Simulation summary

| crystal | symmetry | case | functional | remark | mean atomic volume [Å³ per atom] | measured |
|---|---|---|---|---|---|---|
| tetragonal Sc4TiN5 | I4/mmm, #139 | - | r2SCAN+rVV10 | - | 10.9 | - |
| trigonal SbTe2 | P-3, #147 | ISPIN = 1 | r2SCAN+rVV10 | - | 33.9 | - |
| orthorhombic La3CoTe | Pnma, #62 | - | r2SCAN+rVV10 | - | 29.2 | - |
| trigonal Cs3SiH3I2 | P3m1, #156 | - | r2SCAN meta-GGA | - | 33.1 | - |
| monoclinic Tl4BiBr7 | C2/m, #12 | - | r2SCAN+rVV10 | - | 34.4 | - |
| rhombohedral Ca2NiPdO6 | R3, #146 | - | r2SCAN meta-GGA | - | 11.9 | - |
| cubic Rh4Ni3PtGe4 | P-43m, #215 | at a pressure of 3 GPa | HSE06 hybrid DFT | - | 14.4 | - |
| Mn3PdC | Pm-3m | - | r2SCAN meta-GGA | not the ground state | 13.1 | - |
| melilite-type Eu2Be2SiO7 | - | - | r2SCAN meta-GGA | - | 11.0 | - |
| tetragonal Lu2Pd2Pb | P4/mbm, #127 | - | r2SCAN meta-GGA | - | 21.3 | volume 21.07 Å³/atom (diffraction) |
| orthorhombic Cs2KMgInSn3 | P2_12_12_1, #19 | - | r2SCAN meta-GGA | - | 45.6 | - |
| CdP2 | Pna21 | - | PET-OMAD-S (machine-learned potential) | - | 22.8 | volume 23.07 Å³/atom (diffraction) |
| monoclinic GeSiTe3 | P2_1/c, #14 | - | r2SCAN meta-GGA | - | 36.4 | - |
| orthorhombic HfNbSb | Pmmn, #59 | - | r2SCAN meta-GGA | - | 20.6 | - |
| hexagonal TiAlB4 | P6/mmm, #191 | (11-20) plane strained biaxially by -3% | r2SCAN meta-GGA | - | 8.0 | - |
| BaInAlO4 | I4mm | - | r2SCAN meta-GGA | - | 13.1 | - |
| half-Heusler TiPtGe | - | uniaxial [110] strain of +1.5% | DFT (PBEsol) | - | 17.4 | - |
| tetragonal Sc5MgIr4 | P4/mmm, #123 | - | r2SCAN meta-GGA | - | 17.9 | - |
| tetragonal CsMnSb | P4/nmm, #129 | - | r2SCAN+rVV10 | - | 33.2 | - |
| Pb3SSe2 | C2/m | Immm order | r2SCAN meta-GGA | - | 28.5 | - |
| monoclinic MnHgCl2 | C2/m, #12 | - | WC | - | 22.0 | - |
| trigonal Sr3Fe3TaSi2O14 | P321, #150 | - | r2SCAN+U | - | 13.4 | - |
| tetragonal Eu3Ta2O8 | I4_1/a, #88 | - | r2SCAN meta-GGA | - | 14.2 | - |
| hexagonal BaInP | P6_3/mmc, #194 | - | optPBE-vdW | - | 30.8 | - |
| tetragonal Sc5RhZn4 | P4/mmm, #123 | - | r2SCAN meta-GGA | - | 18.1 | - |
| cubic Pt6AuAs | Fm-3m, #225 | - | SCAN | - | 15.2 | - |
| orthorhombic YFe4B2 | Cmmm, #65 | - | r2SCAN meta-GGA | - | 11.8 | - |
| marcasite-type RuN2 | - | at a pressure of 9 GPa | r2SCAN meta-GGA | - | 8.7 | - |
| monoclinic Mo2Zn2Al7 | C2/m, #12 | - | r2SCAN meta-GGA | - | 15.7 | - |
| antifluorite Na2S | Fm-3m, #225 | - | r2SCAN, at 300 K with vibrations | - | 23.6 | volume 23.39 Å³/atom (diffraction) |
| Sc2GaO4 | P21/c | - | r2SCAN meta-GGA | - | 12.4 | - |
| orthorhombic BeTa | Cmcm, #63 | - | SCAN | - | 12.8 | - |